Q: What does r²SCAN give for monoclinic tridymite (SiO2) [Cc]?
A: The volume is 15 Å³ per atom.
As measured, it has a volume of 14.74 Å³/atom (298 K, diffraction).